DFT results

At the r²SCAN level, monoclinic Nb2Ta2Ti3 (C2/m) shows a shear modulus of 41.5 GPa, an elastic modulus (E) of 114 GPa, a Poisson ratio (ν) of 0.37, a crystal density of 9.30 g cm⁻³, an incompressibility K of 148 GPa and a universal anisotropy index A^U of 0.32. At the r²SCAN level, a (11-20) surface slab of CuCo3 (approximately 7 Å thick, {110} in cubic notation) shows a calculated bandgap of 0.00 eV. At the HSE level, tetragonal Cu2BaAs2 (P4/nmm) (remark: without LO-TO splitting) shows a highest optical phonon frequency at Γ of 178 cm-1. According to GGA-PBEsol, tetragonal PtSrSi3 (I4mm) has a basal-plane ρλ of 15.27 10⁻¹⁶ Ω m², a ρ0λ along c of 20.02 10⁻¹⁶ Ω m², a Poisson's ratio (Voigt–Reuss–Hill average) of 0.280, a longitudinal sound velocity vl (polycrystalline) of 5.227 km s⁻¹, a transverse wave speed cT in a polycrystalline solid of 2.891 km s⁻¹ and a ΘD (elastic) of 364.8 K. Experiment gives it a Debye temperature of 343 K (polycrystal, calorimetric, low-temperature heat capacity). According to HSE, a neutral Te monovacancy in rhombohedral NbK3SeTe3 (R3m) (supercell size: 32 atoms) has a calculated widest band gap in the vicinity of the Fermi level of 0.904 eV, a net spin magnetic moment per cell of 2 Bohr magnetons and a maximum site-projected spin moment of 1.372 Bohr magnetons. At the r2SCAN+D3(BJ)-ATM level, rhombohedral Be2HgS2Se (R3m) shows an effective mass of electrons of 0.19 m0. At the r2SCAN+U level, Cu3Os4O12 (P2/m) shows a crystal density of 9.40 g cm⁻³, a formation energy with respect to competing phases of 104 meV per atom and a N(EF) of 0.27 per eV per atom. According to HSE, a Be-on-B substitution in rhombohedral RbZn2BO3Cl2 (R32) (remark: further charges may be stable) has a transition level ε(0/−) measured from the VBM of 1.30 eV and a transition level ε(0/−) measured down from the CBM of 4.31 eV. At the r2SCAN+rVV10 level, monoclinic HfU2Na2Se6 (C2/m) shows a Bader partial charge averaged over Na sites of 0.86 e, a Bader partial charge averaged over U sites of 1.83 e, a Bader partial charge averaged over Hf sites of 2.06 e and a Bader partial charge averaged over Se sites of -1.24 e. According to r2SCAN+rVV10, orthorhombic Au2BaGeS4 (I222) has an EFG Vzz (Ba) of -7.64 ×10²¹ V/m², a quadrupole asymmetry parameter for barium of 0.69, a Ba quadrupolar coupling constant CQ (absolute value) of 43.6 MHz and a highest NQR transition frequency for Ba of 23.5 MHz. At the r2SCAN+rVV10 shifted to the HSE06 gap level, orthorhombic CdBa2As2 (Cmc21) shows an a-axis refractive index at 589 nm of 3.89, a refractive index along the b axis at 589 nm of 3.62 and a n (E ∥ c, λ = 589 nm) of 3.66. According to HSE, Ge substituting for Si at the type-B NiSi2(111)/Si(111) interface (1.95×10¹⁴/cm²) (remark: an idealized interface; the same calculation in r2SCAN failed its lab check) has an n-type Schottky barrier height of 0.85 eV and a p-type Schottky barrier height of 0.30 eV. According to WC, triclinic NbZnLaSrO6 (P1) (remark: doubtful) has a direction-averaged hole mass mh (harmonic mean) of 0.758 m0. According to r2SCAN+rVV10, orthorhombic AlCuBi2S5 (Immm) has a heat of formation of -0.38 eV per atom. At the r²SCAN level, tetragonal Sn2AuCuSr (I-4m2) shows an EFG Vzz (Sr) of 0.12 ×10²¹ V/m², a quadrupole asymmetry parameter for strontium of 0.00, a Sr quadrupolar coupling constant CQ (absolute value) of 0.918 MHz, a highest NQR transition frequency for Sr of 0.153 MHz, an EFG Vzz (Cu) of -0.91 ×10²¹ V/m² and a quadrupole asymmetry parameter for copper of 0.00. According to r²SCAN, CrTi2SiC4 (P3m1) has a softest optical mode frequency at q = 0 (negative if unstable) of 102.4 cm-1. According to r2SCAN+U, tetragonal NbFeSr2O6 (P4/mmm) has a mean Bader basin volume V_Bader of Sr of 16.2 Å3, a mean Bader basin volume V_Bader of Fe of 7.4 Å3, a mean Bader basin volume V_Bader of Nb of 8.5 Å3 and a mean Bader basin volume V_Bader of O of 13.0 Å3. At the r2SCAN+rVV10 shifted to the HSE06 gap level, monoclinic KRbGeSe2S (C2/m) shows a refractive index along the b axis at 589 nm of 2.14, a refractive index for 589 nm light polarised at an angle of 11° to the a-axis of 2.17 and a refractive index at 589 nm at 24° to the c axis of 2.25. At the SCC-DFTB+LJ (tight binding) level, monoclinic C34H22S4 (C2/m) (P = 1.5 GPa) shows a direction-averaged hole mass mh (harmonic mean) of 2.703 m0. At the r²SCAN level, tetragonal Zn4AuSr5 (P4/mmm) (remark: metallic, and in good metals electrons carry most of the heat) shows a K/G of 1.68, a longitudinal speed of sound of 3.28 km s⁻¹, a shear sound velocity of 1.89 km s⁻¹, a mean sound speed of 2.10 km s⁻¹, a ΘD of 204 K and a lower limit of lattice thermal conductivity of 0.42 W/m·K. At the r²SCAN level, monoclinic Ga3Ti4Sc2N3 (C2/c) shows a first-neighbor distance r(Ti–N) of 2.06 Å, a first-neighbor distance r(Sc–N) of 2.23 Å and a closest Ga–Ga contact distance of 2.73 Å. At the BEEF-vdW level, monoclinic Zr4HfInN4 (Cm) shows an average DOS within approximately ±0.2 eV of the Fermi level of 0.497 states/eV per atom. According to r2SCAN+rVV10, a-In2O3–SiO2–MgO (40.8 mol% In2O3, 35.2 mol% SiO2, 23.9 mol% MgO) (remark: a learned potential made the glass; this method failed its lab check; its conductivities tend to be low) has a harmonic (Allen-Feldman) thermal conductivity at 600 K of 0.801 W/m·K. At the r²SCAN level, orthorhombic Zn9Mg2Ca3 (Immm) shows a Ca 3d partial density of states at the Fermi level per eV per Ca atom of 0.54 and a Zn 3d partial density of states at the Fermi level per eV per Zn atom of 0.005. At the r²SCAN level, La2MgZrO6 (P21/c) shows a heat of formation of -3.60 eV per atom. At the RPBE level, the tetragonal Mn5SiB2(001) surface (I4/mcm) shows a DFT-RPBE adsorption energy E_ads of H of -0.42 eV, a DFT-RPBE adsorption energy E_ads of Cl of -1.15 eV and a hydrogen adsorption energy minus chlorine adsorption energy calculated with the RPBE functional of 0.72 eV. At the r2SCAN+U level, tetragonal MnOF (P41212) (evaluated at temperature T = 600 K) shows a κL along a of 4.9 W/m·K, a κL,b of 4.9 W/m·K and a c-axis lattice thermal conductivity of 6.7 W/m·K. At the r²SCAN level, the orthorhombic ZnHf2N(130) surface (Cmcm) shows a surface energy per unit area of 1.97 J/m^2. According to r²SCAN, triclinic Cu3Y5 (P-1) has a total magnetic moment per atom of 0.06 Bohr magnetons per atom. According to r2SCAN+rVV10, trigonal La3P2 (P-3m1) has a spectral position of the reflectivity minimum of 640 nm and a dip reflectance of 19 %. At the r²SCAN level, cubic Ni2Mo4C (Fd-3m) shows a Bader partial charge averaged over Mo sites of 0.67 e, a Bader partial charge averaged over Ni sites of -0.54 e and a Bader partial charge averaged over C sites of -1.62 e. According to GGA-PBEsol, trigonal ordered Hg0.75Zn0.25S0.5Te0.5 (P3m1) has a heat of formation of -0.21 eV per atom.